Calculations on electrons in Cu4In3AlSe8 in P1 with r2SCAN+SOC (remark: The undoped crystal's own electrons and holes change the coefficient by 10 μV/K or more up to 10¹⁸ per cm³ at 600 K and up to 10¹⁹ at 900 K, and the second set's often at heavier doping and lower temperature too. Those values hang on the gap, and on giving electrons and holes the same relaxation time. r2SCAN usually makes a gap too narrow. HSE06 gives these bands a gap of 1.01 eV) yield a highest power factor over relaxation time (300 K) of 0.90 ×10¹⁰ W/(m K² s), a highest power factor over relaxation time (600 K) of 2.6 ×10¹⁰ W/(m K² s) and a highest power factor over relaxation time (900 K) of 4.9 ×10¹⁰ W/(m K² s).

Calculations on Sc5ZrRu4 in P4/mmm with DFT-r2SCAN yield a permittivity at 633 nm (ε1) of 3.4 and a permittivity at 633 nm (ε2) of 13.

With PBE0, we obtain for the Al–Sn complex (Al(Zn)–Sn(Zn)) in ZnO (zinc oxide) a binding energy (positive if they attract) (Al_Zn(+1) + Sn_Zn(+2) → Al_Zn–Sn_Zn(+3)) of -0.78 eV.

With r2SCAN+U and HSE06, we obtain for NiMnO2(OH) in Cmc21 a strongest infrared line of 2911 cm-1, a strongest infrared line's intensity of 3272 km/mol, a total infrared intensity of 6197 km/mol and a highest polar longitudinal frequency of 3030 cm-1.

Calculations on BaIr2Zn5 in Immm with DFT-r2SCAN yield a states at Fermi level with spin-orbit coupling of 0.41 per eV per atom.

With DFT-HSE06, we obtain for MgP4 (magnesium tetraphosphide) in P21/c a calculated least direct gap of 1.32 eV.

With r2SCAN+rVV10, we obtain for Tm2(C2O4)3·6H2O in P-1 a hole mass (at 12° from [1−10]) of 5.2 m_e and a hole mass (at 16° from [110]) of 21 m_e.

Calculations on CrMo4 in R-3m with PET-OMat-S (machine-learned potential) yield a shear modulus (Hill average) of 104.9 GPa, a Young's modulus (Hill average) of 274.7 GPa, an elastic constant C11 of 373.7 GPa, an elastic constant C12 of 165.1 GPa, an elastic constant C13 of 179.7 GPa and an elastic constant C33 of 360.3 GPa.

Calculations on Ga5AlN6 in Pmm2 with DFT-PBEsol yield a shear modulus (Hill average) of 108.4 GPa, a Young's modulus (Hill average) of 273.3 GPa, a Poisson's ratio (Hill average) of 0.261, a Vickers hardness (empirical estimate) of 16.37 GPa and a longitudinal speed of sound in a polycrystal of 7.683 km/s.

With r2SCAN+rVV10, we obtain for amorphous SiSe (atomic ratio Si:Se = 43:57) (remark: a learned potential made the glass) a density of 3.22 g/cm³.

With MS2, we obtain for Bi12SiO20 in I23 a lattice constant a of 10.082 Å. Experiment gives Bi12SiO20 (I23) a = 10.1 Å (cubic, single crystal).

Calculations on AuBr (gold(I) bromide) in I41/amd (lattice fixed to that of AuCl) with HSE06@PBE yield a calculated band gap of 1.77 eV.

Calculations on La2Mg16Pd in R3m with DFT-r2SCAN yield a states at the Fermi level of 0.56 per eV per atom.

With DFT-HSE06, we obtain for TiO2 in Fd-3m a calculated band gap of 5.00 eV. In experiments on TiO2 (phase not stated), the band gap is 3.2 eV (bulk).

Calculations on K2LaTlI6 in R3 (lattice fixed to that of K2YTlI6) with DFT-PBEsol yield a lowest optical phonon at the zone centre (negative if imaginary) of 22.50 cm⁻¹, a mean electronic relative permittivity of 3.991, a long-wavelength refractive index (mean over directions) of 1.998 and a birefringence (extraordinary less ordinary index) of 0.000.

With DFT-r2SCAN, we obtain for LaAu9Ga3 in C2/m an electrons per atom (filled shells, La 5d) of 2.1, a band centre from the Fermi level (filled shells, La 5d) of -3.25 eV, an electrons per atom (filled shells, La 4f) of 0.2, a band centre from the Fermi level (filled shells, La 4f) of -2.67 eV, an electrons per atom (filled shells, Au 5d) of 9.7 and a band centre from the Fermi level (filled shells, Au 5d) of -4.79 eV.

With rVV10, we obtain for C28H18N2O2 in P21/c (at a pressure of 3 GPa) (remark: without LO-TO splitting) a highest zone-center phonon of 3396 cm-1. As measured, C28H18N2O2 (P21/c) at ambient pressure has a highest zone-centre phonon of 3376 cm⁻¹ (powder, infrared absorption in KBr).

With MS2, we obtain for Mn2Al3Si3O11(OH)3 in P21/m an isotropic shear modulus of 80.4 GPa, an isotropic Young's modulus of 203 GPa, an isotropic Poisson's ratio of 0.264, an elastic constant C11 of 228 GPa, an elastic constant C12 of 93.9 GPa and an elastic constant C13 of 88.4 GPa.

With r2SCAN+rVV10, we obtain for C10H26O6P2Sn in P-1 an electron density of states mass of 4.2 m_e, an effective density of conduction states at 300 K of 2.1e+20 per cm³, a distance to the next conduction band of 0.07 eV, a hole mass of 4.8 m_e, a hole density of states mass of 5.7 m_e and an effective density of valence states at 300 K of 3.4e+20 per cm³.

With r2SCAN+rVV10 with HSE06 band edges, we obtain for BeO (11-20) [P63mc] on BaS (100) [Fm-3m] a valence offset (film less substrate) of -2.60 eV and a conduction offset (film less substrate) of 3.93 eV.

Calculations on CrMn4Co3 in P4/mmm with r2SCAN+SOC yield a spin magnetisation of 1.58 T.

Calculations on HfRu4Al3 in Pmmm with DFT-r2SCAN yield a volume of 14.2 Å³/atom.

Calculations on ZrTaMn2 in P4/mmm with DFT-r2SCAN yield an elastic constant (C11) of 365 GPa, an elastic constant (C12) of 108 GPa, an elastic constant (C13) of 103 GPa, an elastic constant (C33) of 353 GPa, an elastic constant (C44) of 56.8 GPa and an elastic constant (C66) of 60.5 GPa.

Calculations on TbNi2Si2 in I4/mmm with DFT-r2SCAN yield a phonon energy below which half of the resistivity at 77 K lies of 15 meV.